Formula, Space group, System, Method, Remark, Result, expt.
Ba₂EuNbO₆, "C2/c, no. 15", -, DFT (r2SCAN), -, net magnetization 0.60 μ_B/atom, -
C49 zirconium disilicide, -, isolated Zn solute atom, DFT (r2SCAN), it replaces Si, solution energy referenced to the solute chemical potential at saturation 0.07 eV; misfit volume ΔV 1.2 Å³ per solute atom, -
thorium oxytelluride (ThOTe), "P4/nmm, no. 129", -, DFT (r2SCAN), -, d_NN(Th–O) 2.41 Å; d_NN(Th–Te) 3.29 Å, -
Ba₂Pt₃AuBi₄, "P4̄m2, no. 115", -, r2SCAN+rVV10, -, electron occupation of the 5p subshell per barium atom 6.0; band center ε_5p − E_F of occupied Ba states -13.74 eV; electron occupation of the 5d subshell per platinum atom 9.2; band center ε_5d − E_F of occupied Pt states -3.04 eV; electron occupation of the 5d subshell per gold atom 9.7; band center ε_5d − E_F of occupied Au states -4.69 eV, -
cristobalite-type PNO, "I2₁2₁2₁, no. 24", +0.8% [100] uniaxial strain, DFT (r2SCAN), -, ε_s 6.0, -
CsCuScF6, Imma, -, hybrid DFT (HSE06), -, computed band-gap energy 4.59 eV, -
ZrTiPd, "P4/mmm, no. 123", -, SevenNet-l3i5 (machine-learned potential), -, softest optical mode frequency at q = 0 (negative if unstable) 74.50 1/cm, -
Ba₃Au₃Zn₂, "Cmcm, no. 63", -, DFT (r2SCAN), -, Drude plasma energy ħΩ_p 2.48 eV; RMS Fermi velocity 3.23 ×10⁵ m/s; ρ_0λ product 29.3 ×10⁻¹⁶ Ω m²; lowest free-carrier plasma energy 2.24 eV; largest principal value of ω_p 2.74 eV; ρλ along the most favorable axis 26.3 ×10⁻¹⁶ Ω m², -
Al₄AsSb₃, "P3m1, no. 156", -, DFT (LDA), -, softest optical mode frequency at q = 0 (negative if unstable) 42.67 1/cm, -
Ba₂GdAlTe₅, "P1̄, no. 2", -, r2SCAN+rVV10, -, d_NN(Al–Te) 2.57 Å; d_NN(Gd–Te) 3.05 Å; d_NN(Ba–Te) 3.45 Å, -
LaRh2Cu2B, Cmm2, -, DFT (r2SCAN), -, mean La Bader volume 20.1 Å³; mean Rh Bader volume 17.1 Å³; mean Cu Bader volume 13.9 Å³; mean B Bader volume 7.6 Å³, -
amorphous silicon calcium oxynitride (Si₀.₈Ca₀.₂O₀.₆₈₆N₀.₇₄₃), -, -, r2SCAN+rVV10, a learned potential made the glass, ion-clamped dielectric constant 3.32; static relative permittivity 8.79, -
NpAl3, Pm-3m, +1.5% uniaxial strain along [110], DFT (r2SCAN), not the ground state; without LO-TO splitting, highest optical phonon frequency at Γ 276 1/cm, -
Mn3Ag4In, I4/mmm, on the lattice of Mn3Pd4In, PBEsol+DMFT, -, largest screened d-shell local moment in the paramagnetic phase 3.673 μ_B; maximum instantaneous local moment of a d shell 3.777 μ_B, -
Ag₂ZnGeS₄, "Pmn2₁, no. 31", -, DFT (r2SCAN), -, hull distance 13 meV/atom; atomisation energy per atom 3.34 eV atom⁻¹; ρ 4.66 g/cc, Ag2ZnGeS4 (tetragonal): density 4.6799 g/cm³ (calculated from X-ray lattice parameters)
double perovskite Ca₂ScSbO₆, -, scandium monovacancy, r2SCAN with HSE06 band edges, further charges may be stable, number of unpaired electrons in the +3 charge state 0.00; number of unpaired electrons in the +1 charge state 0.00; number of unpaired electrons in the -2 charge state 1; number of unpaired electrons in the -3 charge state 0.00, -
Zr₄Hf₄SiGe₃, "I4mm, no. 107", -, r2SCAN+SOC, -, atomic volume 19.8 A^3/atom, -
CrB-type YSi, Cmcm, -, DFT (r2SCAN), -, modulus of rigidity 70.0 GPa; Young's modulus of elasticity 168 GPa; transverse contraction ratio 0.20; ρ 4.47 g/cc; incompressibility K 93.4 GPa; universal anisotropy 0.39, density 4.54 g/cm³ (BCr type)
Hf₃ZrS₄Se₄, "P3̄m1, no. 164", -, rev-vdW-DF2, doubtful: the gap is so narrow that the bands may be crossed or inverted, computed band-gap energy 0.08 eV, -
CaNb₂O₄, "Pbcm, no. 57", "substitutional chlorine on the oxygen site, 4d (0.49, 0.64, 0.25), growth limit minimizing the defect's ΔH_f", r2SCAN with HSE06 band edges, further charges may be stable, formation energy ΔE_f with the Fermi level at the center of the bandgap 2.69 eV, -
Ca₂Zn₂P₃, "C2/m, no. 12", -, GW (G0W0 from r2SCAN), -, computed band-gap energy 1.20 eV, -
G-phase Ti₆Co₁₆Si₇ (1 1 1), -, "terminated by 3 Si over Co, 3 Co, 3 Ti, 3 Co and CoSi₄ and, on the other side, terminated by Co over 3 Co, 3 Ti, 3 Co and Co", DFT (r2SCAN), -, average surface energy 2.43 J/m²; mean tensile surface stress averaged over in-plane directions 1.3 N/m, -
HfNbAg, "P4/nmm, no. 129", -, PET-OMat-S (machine-learned potential), without LO-TO splitting, highest optical phonon frequency at Γ 216 1/cm, -
RbAuI₆, "P1̄, no. 2", -, r2SCAN+rVV10, -, elastic stiffness C11 19.1 GPa; elastic stiffness C12 8.7 GPa; elastic stiffness C13 11.6 GPa; elastic stiffness C22 16.0 GPa; elastic stiffness C23 8.7 GPa; elastic stiffness C33 13.5 GPa, -
Ba₂ZnBi₂, "Ibam, no. 72", temp. 300 K, r2SCAN+rVV10, -, 50% quantile of the κ_L-weighted phonon frequency distribution for a 100 nm grain size 34 1/cm; 90% quantile of the κ_L-weighted phonon frequency distribution for a 100 nm grain size 72 1/cm, -
η-manganese(II) nitride (1 1 0), -, terminated by Mn₃N₂ over Mn₃N₂, DFT (r2SCAN), -, "surface relaxation Δz of the outer Mn atoms (relative to the slab center, outward positive) 0.01 Å; surface relaxation Δz of the outer N atoms (relative to the slab center, outward positive) -0.03 Å", -
Pd3Se8, R-3, -, DFT (r2SCAN), -, interband part of Im ε(ω) at a photon energy of 3 eV 10; interband part of Im ε(ω) at a photon energy of 5 eV 5.1, -
Ca3Cu2Al9, Immm, -, DFT (r2SCAN), -, ρλ along the worst axis 24.8 ×10⁻¹⁶ Ω m², -
Ti₄FeRh₅, "P4/mmm, no. 123", -, DFT (r2SCAN), -, interband part of Im ε(ω) at a photon energy of 0.5 eV 54; interband part of Im ε(ω) at a photon energy of 0.75 eV 40; interband part of Im ε(ω) at a photon energy of 1 eV 30; interband part of Im ε(ω) at a photon energy of 1.25 eV 23; interband part of Im ε(ω) at a photon energy of 1.5 eV 21; interband part of Im ε(ω) at a photon energy of 2 eV 19, -
Sc₃P₂Se, "P6₃/mmc, no. 194", -, DFT (r2SCAN), -, interband part of Im ε(ω) at a photon energy of 0.5 eV 0.07; interband part of Im ε(ω) at a photon energy of 0.75 eV 6.7; interband part of Im ε(ω) at a photon energy of 1 eV 24; interband part of Im ε(ω) at a photon energy of 1.25 eV 12; interband part of Im ε(ω) at a photon energy of 1.5 eV 8.0; interband part of Im ε(ω) at a photon energy of 2 eV 7.1, -
Sr₂MnWO₆, "P2₁/c, no. 14", -, LC-ωPBE, not the ground state, maximum site-projected spin moment 4.412 μ_B, "ordered moment 4.54 μB (for Mn, 2.4 K, neutron powder diffraction)"
HfPN3, C2/c, electrons, r2SCAN + SOC, -, thermoelectric power at 900 K and a carrier density of 1e+18 cm⁻³ -714 uV/K; thermoelectric power at 900 K and a carrier density of 1e+19 cm⁻³ -515 uV/K; thermoelectric power at 900 K and a carrier density of 1e+20 cm⁻³ -317 uV/K; thermoelectric power at 900 K and a carrier density of 1e+21 cm⁻³ -122 uV/K, -